DFT results

* ZrIr2In7 (I4/mmm, No. 139): DFT-r2SCAN (remark: metallic, and in good metals electrons carry most of the heat) Pugh's ductility index (B/G) 2.31, speed of longitudinal sound waves 4.07 km/s, transverse speed of sound 2.13 km/s, average sound velocity 2.38 km/s, Debye temperature TD 254 K, lower limit of lattice thermal conductivity 0.60 W/(m K)
* GeTeSe (P21/m, No. 11): r2SCAN+rVV10 Pugh's ductility index (B/G) 1.30, speed of longitudinal sound waves 3.04 km/s, transverse speed of sound 1.87 km/s, average sound velocity 2.07 km/s, Debye temperature TD 205 K, lower limit of lattice thermal conductivity 0.42 W/(m K)
* Na(CH4ON2)Cl·H2O (C2, No. 5): r2SCAN+rVV10 Pugh's ductility index (B/G) 2.37, speed of longitudinal sound waves 4.34 km/s, transverse speed of sound 2.26 km/s, average sound velocity 2.53 km/s, Debye temperature TD 341 K, lower limit of lattice thermal conductivity 1.0 W/(m K)
* Ta3Fe (P4/mmm): DFT-r2SCAN (remark: metallic, and in good metals electrons carry most of the heat) Pugh's ductility index (B/G) 2.76, speed of longitudinal sound waves 4.44 km/s, transverse speed of sound 2.19 km/s, average sound velocity 2.46 km/s, Debye temperature TD 289 K, lower limit of lattice thermal conductivity 0.76 W/(m K)
* CaIrSb (Pnma): DFT-r2SCAN (remark: metallic, and in good metals electrons carry most of the heat) Pugh's ductility index (B/G) 2.74, speed of longitudinal sound waves 4.16 km/s, transverse speed of sound 2.06 km/s, average sound velocity 2.32 km/s, Debye temperature TD 248 K, lower limit of lattice thermal conductivity 0.59 W/(m K)
* SrSc2Ni3 (P4/mmm, No. 123): DFT-r2SCAN (remark: metallic, and in good metals electrons carry most of the heat) Pugh's ductility index (B/G) 2.25, speed of longitudinal sound waves 4.73 km/s, transverse speed of sound 2.50 km/s, average sound velocity 2.79 km/s, Debye temperature TD 318 K, lower limit of lattice thermal conductivity 0.79 W/(m K)
* Mg3Rh (P63cm): DFT-r2SCAN (remark: metallic, and in good metals electrons carry most of the heat) Pugh's ductility index (B/G) 2.44, speed of longitudinal sound waves 5.27 km/s, transverse speed of sound 2.71 km/s, average sound velocity 3.04 km/s, Debye temperature TD 342 K, lower limit of lattice thermal conductivity 0.85 W/(m K)
* Mn3IrSi (P213): DFT-r2SCAN (remark: metallic, and in good metals electrons carry most of the heat) Pugh's ductility index (B/G) 1.84, speed of longitudinal sound waves 5.24 km/s, transverse speed of sound 2.94 km/s, average sound velocity 3.28 km/s, Debye temperature TD 406 K, lower limit of lattice thermal conductivity 1.1 W/(m K); vs observed: Debye temperature 450 K (polycrystal, calorimetric, low-temperature heat capacity)